Computed values

DFT-PBEsol gives InGaPSb in P4mm an elastic constant C13 of 37.56 GPa, an elastic constant C33 of 76.47 GPa, an elastic constant C44 of 10.10 GPa, a Poisson's ratio (Hill average) of 0.376, a longitudinal speed of sound in a polycrystal of 3.389 km/s and a transverse speed of sound in a polycrystal of 1.510 km/s.
DFT-r2SCAN predicts that Ga4GeS4 in I-4 has an electronic permittivity of 7.04.
DFT-PBE predicts that Sc₅Ge₃ (scandium germanide) in P6₃/mcm has a density of 4.53 g/cm³, an energy above competing phases of -131 meV/atom, a cohesive energy of 4.82 eV/atom and a states at Fermi level of 0.61 per eV per atom.
DFT (LDA) gives Y₂ZrO₅ (yttrium zirconium oxide) in P1̄ (remark: without LO-TO splitting) a highest zone-center phonon frequency of 721 cm⁻¹.
DFT-PBEsol gives fergusonite LaNbO4 in C2/c (at 4 GPa) a lattice constant a of 7.162 Å, a lattice constant b of 11.24 Å, a lattice constant c of 5.105 Å, a density of 6.222 g/cm³, a mean distance to the nearest neighbour of 1.969 Å and a shortest distance from La to its first shell of neighbours of 2.401 Å. When LaNbO4 (monoclinic fergusonite, C2/c) is measured, a = 5.558, b = 11.529, c = 5.201 Å (300 K, I2/a setting, powder XRD, on the paper's own axes). When LaNbO4 (monoclinic, C2/c) at ambient pressure is measured, the density is 5.906 g/cm³ (powder, X-ray density, XRD unit cell).
DFT-r2SCAN predicts that the Mg-Mn-Rh compound MgMnRh₂ in P4/mmm has a density of 8.29 g/cm³, an energy above competing phases of -9 meV/atom, a cohesive energy of 4.42 eV/atom and a states at Fermi level of 0.59 per eV per atom.
rSCAN gives SrSe (strontium selenide) in Fm3̄m (using the BaSe cell parameters) a computed band gap of 2.8 eV. Measurements on unstrained SrSe (NaCl structure, Fm-3m) find a band gap of 3.81 eV (2 K, indirect, X-Gamma).
linear response in PBEsol predicts that the Ca-Ir-Al compound Ca₂IrAl in R3m has an electron-phonon coupling λ of 0.49.
DFT-r2SCAN gives the Nd-Cu-Al compound NdCuAl in P6̄2m a density of 6.36 g/cm³, an energy above competing phases of -13 meV/atom and a states at Fermi level of 0.67 per eV per atom.
r²SCAN+rVV10 gives YNiTe4 in P4/nmm a formation energy of -0.7 eV per atom.
DFT-r2SCAN predicts that ScReZn in R3m has a bulk modulus of 137 GPa.
DFT-r2SCAN predicts that Mo₃SiP₂ in P6̄2m has a formation energy of -0.6 eV per atom.
PBEsol+SOC gives MoVC₂ (molybdenum vanadium carbide) in P3̄m1 a density of states within about 0.2 eV of the Fermi level of 0.719 states/eV per atom and a mean Fermi velocity of 3.110 10⁵ m/s.
r²SCAN+rVV10 gives orthorhombic CsPbBr3 in Pnma a formation energy of -1.5 eV per atom.
DFT-PBEsol predicts that RbBiS₂ (rubidium bismuth sulfide) in R3̄m has a lowest optical phonon at the zone centre (negative if imaginary) of 54.78 cm⁻¹, a mean lattice thermal conductivity at 300 K of 1.823 W/(m K), a lattice thermal conductivity across the c axis at 300 K of 2.027 W/(m K) and a mean lattice thermal conductivity at 300 K with a single isotope of each element of 1.827 W/(m K).
DFT-PBEsol predicts that hcp Hf in P63/mmc has a density of 13.70 g/cm³, a mean distance to the nearest neighbour of 3.095 Å, a lattice constant a of 3.162 Å, a lattice constant c of 4.999 Å and a mean distance from the Hf site to its 12 nearest neighbours of 3.128 Å. In the lab, it shows a density of 13.3 g/cm³ (α) and a = 3.2 Å (hexagonal).
r²SCAN+rVV10 with independent particles and HSE06's gap predicts that Li4SrP2 in R-3m has an electronic permittivity by independent particles of 6.76, a spread of the onset of absorption between polarisations of 0.01 eV and an absorption coefficient at 589 nm of 0.00 per μm.
DFT-HSE06 predicts that Sn₂OSe in Pnma has a computed band gap of 1.3 eV.
DFT-PBEsol gives antifluorite Li2S in Fm-3m (-1.2% biaxial strain in the (111) plane) a Poisson's ratio (Hill average) of 0.195, a longitudinal speed of sound in a polycrystal of 7.288 km/s, a transverse speed of sound in a polycrystal of 4.485 km/s and an elastic Debye temperature of 600.2 K.
r²SCAN+rVV10 predicts that ThGeF₈ in Cm has a bulk modulus of 33 GPa.
DFT-r2SCAN predicts that CsYF3 in Pm-3m has a largest atomic moment of 0.28 μB, a magnetisation of 0.10 T, a size of the spin polarisation at Fermi level of 88 % and a lead of parallel spins over the best other order of 39 meV per magnetic atom.
DFT-PBEsol gives the Pd-In compound Pd₂In₃ in P3̄m1 a density of 9.44 g/cm³ and a states at Fermi level of 0.28 per eV per atom.
PBEsol, quasi-harmonic to first order predicts that NdIrSi3 in I4mm has a mean linear thermal expansion from 300 to 1000 K by PBEsol of 8.9 10⁻⁶/K, a mean linear thermal expansion at 300 K by PBEsol of 8.3 10⁻⁶/K, a mean Grüneisen parameter at 300 K by PBEsol of 1.56 and a thermal pressure coefficient at 300 K by PBEsol of 3.35 MPa/K.
r²SCAN+rVV10 predicts that RbSc₂I₂F₅ in I4/mmm has a net magnetic moment of 0.0 μB per atom.
rev-vdW-DF2 gives graphite (C) in P6₃/mmc an elastic constant C44 of 5.58 GPa and a Poisson's ratio (Hill average) of 0.204. As measured, it has a C44 of 4 GPa (graphite, velocity of sound) and a Poisson's ratio of 0.31 (graphite, polycrystal, 298 K, isotropic graphite, extrapolated to zero porosity).
DFT-r2SCAN gives AlP (aluminum phosphide) in Pbca a volume of 22 Å³ per atom.
DFT-r2SCAN predicts that K₂W₂O₇ (potassium tungsten oxide) in P2₁/c has an electronic permittivity of 3.80, a lowest optical vibration at Γ of 26 cm⁻¹, a highest vibration at Γ, with the longitudinal shift of 927 cm⁻¹ and a mean frequency of the polar vibrations of 167 cm⁻¹.
PBE, from the optical spectrum gives MgHg in Pm-3m (wavelength: 633, thickness: 10) a plasma energy of the free electrons of 9.85 eV.
DFT-PBEsol gives LaIrSi3 in I4mm a lattice constant a of 4.255 Å, a lattice constant c of 9.814 Å, a density of 7.765 g/cm³ and a mean distance to the nearest neighbour of 2.524 Å. As measured, LaIrSi3 (I4mm) has a = 4.278, c = 9.83 Å (diffraction).
DFT-r2SCAN predicts that NaTaWS₄ (sodium tantalum tungsten sulfide) in Pmma has a density of 6.31 g/cm³ and a cohesive energy of 5.33 eV/atom.
PBE with independent particles and HSE06's gap, at long wavelengths gives Tm₂O₃ (thulium oxide) in C2/m (gap: HSE06, wavelength: 589, thickness: 500) a long-wave refractive index by independent particles of 1.97 and a long-wave birefringence by independent particles of 0.037. When Tm2O3 (C2/m) is measured, the refractive index is 2.015 (B-type, at 589 nm, only one index listed).
DFT-PBEsol gives the Ta-V-Re compound TaVRe in Imma (+1% strain applied along the [001] axis) a longest distance from Re to its first shell of neighbours of 2.564 Å and a mean transverse strain of -0.383 %.